DFT results

Calculations on ordered Ga0.25Al0.75As (P-43m) with r2SCAN meta-GGA yield a bulk modulus of 75 GPa.
Calculations on Ir(Hf) in a-HfO2 (mean over sites) with HSE06 hybrid DFT (remark: this method failed its lab check; a learned potential made the glass) yield an effective correlation energy U for charge state 0 of 0.73 eV, an effective correlation energy U for charge state -1 of 1.30 eV and an effective correlation energy U for charge state -2 of -0.07 eV.
With r2SCAN+rVV10, we obtain for ML MoSi2N4 supported on Re(10-10) a work of adhesion W_adh for rigid separation of 0.528 J m-2, an interlayer distance of 2.99 Å, a work function Φ of the contact of 4.80 eV and an E_vac(with sheet) − E_vac(without sheet) of -1.03 eV.
With HSE06 hybrid DFT, we obtain for ordered Sn0.25Ge0.125Si0.625 (P1) an E_form of 0.1 eV atom⁻¹.
With TASK, we obtain for HfGeN2O (Cc) (-1.5% biaxial strain in the (001) plane) (remark: doubtful) an average electron effective mass of 1.77 m₀.
With r2SCAN meta-GGA, we obtain for EuOF (R-3m) (at 600 K) a 50% quantile of the κ_L-weighted phonon frequency distribution for a 100 nm grain size of 86 cm^-1 and a 90% quantile of the κ_L-weighted phonon frequency distribution for a 100 nm grain size of 230 cm^-1.
With DFT (PBEsol), we obtain for La1 Lu1 O3 (P3m1) (at 12 GPa) (remark: without LO-TO splitting) a highest-frequency Γ mode without LO–TO splitting of 550 cm^-1.
Calculations on Ge4 La2 Mn1 Pt3 (P-4m2) with r2SCAN meta-GGA yield a maximum local spin magnetic moment μ_spin within a sphere of 3.88 Bohr magnetons.
Calculations on Be1 Mg1 N4 P1 Y1 (I-4) with PBEsol, at the ground state's structure yield an estimated depth of the Ce³⁺ 5d level below the conduction band edge of 0.74 eV.
Calculations on Tl2AgCu2F7 (I4/mmm) with r2SCAN meta-GGA yield a N(E_F) including spin-orbit coupling of 0.14 per eV per atom.
With HSE06 with spin–orbit coupling, we obtain for electrons in α-SrSiO3 (C2/c) a thermopower S with 1e+18 carriers/cm³ at 900 K of -538 uV/K, a thermopower S with 1e+19 carriers/cm³ at 900 K of -342 uV/K and a thermopower S with 1e+20 carriers/cm³ at 900 K of -159 uV/K.
With r2SCAN+rVV10 shifted to the HSE06 gap, we obtain for C5H4N2O5Pb (P21/c) a long-wavelength refractive index of 1.83, a high-frequency dielectric constant of 3.35, an index of refraction n for 589 nm light of 1.87, a birefringence in the long-wavelength limit of 0.273, a double refraction for 589 nm light of 0.298 and an Abbe value of 27.
Calculations on KAu3SeS (P3m1) with r2SCAN+rVV10 yield a zz component of the K electric-field-gradient tensor in its principal axis system of 0.76 ×10²¹ V/m², an asymmetry parameter η of the K EFG tensor of 0.00, a K quadrupolar coupling constant C_Q (absolute value) of 1.10 MHz, a position of the highest-frequency peak in the potassium NQR spectrum of 0.551 MHz, a zz component of the Se electric-field-gradient tensor in its principal axis system of 11.5 ×10²¹ V/m² and an asymmetry parameter η of the Se EFG tensor of 0.00.
With r2SCAN with HSE06 band edges, we obtain for Mg(i) in ferroelectric orthorhombic ZrO2 (in the growth that favours it most) (remark: further charges may be stable) a defect formation energy E^f for a mid-gap Fermi level of 0.66 eV.
With r2SCAN meta-GGA, we obtain for NiAs-type CrSb (P63/mmc) an intraband plasma frequency of 2.87 eV, an rms Fermi velocity ⟨v_F²⟩^(1/2) of 3.70 ×10⁵ m/s, a ρ_0λ product of 29.1 ×10⁻¹⁶ Ω m², a lowest plasma frequency ω_p of 2.84 eV, an ω_p,max of 2.93 eV and a product of bulk resistivity and mean free path (ρ_0λ) along the optimal axis of 24.2 ×10⁻¹⁶ Ω m².
Calculations on F(Te) in Ba1 Pd1 Te1 (I41md) (in the growth that favours it most) with r2SCAN+rVV10 with HSE06 band edges yield an energy of formation for net charge +1 with the electron chemical potential at the VBM of 2.19 eV and an energy of formation for net charge 0 with the electron chemical potential at the VBM of 3.09 eV.
Calculations on Ag2 Cd1 Cl6 Cs2 (R-3m) with r2SCAN+rVV10 yield a ΔE_hull of 64 meV atom⁻¹, an E_coh per atom of 3.01 eV atom⁻¹ and a calculated density of 4.04 g cm⁻³.
With r2SCAN meta-GGA, we obtain for H1 Na1 Se1 (R-3m) a cell volume per atom of 19 A^3/atom.
Calculations on YbMgAu (Pnma) with r2SCAN meta-GGA yield a ρλ product along the least favorable axis of 23.2 ×10⁻¹⁶ Ω m².
Measurements on Ca2InNbO6 (P21/c) find a volume of 12.52 Å³/atom (diffraction). With DFT (PBEsol), we obtain for Ca2InNbO6 (P21/c) a cell volume per atom of 12 A^3/atom.
With r2SCAN+rVV10, we obtain for Cd1 I2 O2 Pb2 (C2/m) (remark: doubtful) an average electron effective mass of 0.44 m₀.
Calculations on F-43m CdSe(110) on R-3m KBiS2(10-14) with r2SCAN+rVV10 yield an ideal work of separation of 0.45 J m-2, a shortest interatomic distance across the interface of 2.58 Å and an interface dipole barrier of 1.16 eV.
With r2SCAN meta-GGA, we obtain for As1 C2 Hf4 Se1 (P-6m2) a theoretical electronic band gap of 0.0 eV.
With r2SCAN with HSE06 band edges, we obtain for crystalline VWC2 in contact with a-HfO2, interfacial oxygen 4.5 nm⁻² (remark: a learned potential made the glass; doubtful) a Φ_Bp of 3.951 eV.